Within r²SCAN, Li1 Mg1 N8 Sc5 V2 (space group No. 156) is found to have a mean atomic volume of 10 A^3/atom.
Within r²SCAN, Sn4S5 (space group I4/m) is found to have a mean atomic volume of 25 A^3/atom.
Experiment gives C4H3BrN2 (P21/c) at ambient pressure a volume of 12.61 Å³/atom (193 K, diffraction). C4H3BrN2 (space group P21/c) (at 4 GPa) was studied in r²SCAN+D3(BJ), where its mean atomic volume equals 10 A^3/atom.
Within r²SCAN, Sc2 Sn1 Zn2 (space group No. 127) is found to have a mean atomic volume of 19 A^3/atom.
Fe4Ni5 (space group I4/m) (at 5 GPa) was studied in r²SCAN, where its mean atomic volume equals 11 A^3/atom.
Within r²SCAN, H12 Mg3 Rh2 (space group No. 147) is found to have a mean atomic volume of 8 A^3/atom.
Within CAM-B3LYP, Be1 Hg2 Se2 Te1 (space group No. 44) is found to have a mean atomic volume of 27 A^3/atom.
In the lab, IrS2 (Pnma) shows a volume of 16.54 Å³/atom (diffraction). Within r²SCAN, pyrite-type IrS2 is found to have a mean atomic volume of 16 A^3/atom.
Within r²SCAN, Al1 Fe3 Pd6 (space group No. 11) is found to have a mean atomic volume of 14 A^3/atom.
L12 CrPd3 was studied in PET-OMat-S (machine-learned potential) (remark: not the ground state), where its mean atomic volume equals 15 A^3/atom.
Within r²SCAN, Pd7 V3 (space group No. 12) is found to have a mean atomic volume of 15 A^3/atom.
Within vdW-DF3-opt2, Ag1 Mg1 Sr1 (space group No. 129) is found to have a mean atomic volume of 28 A^3/atom.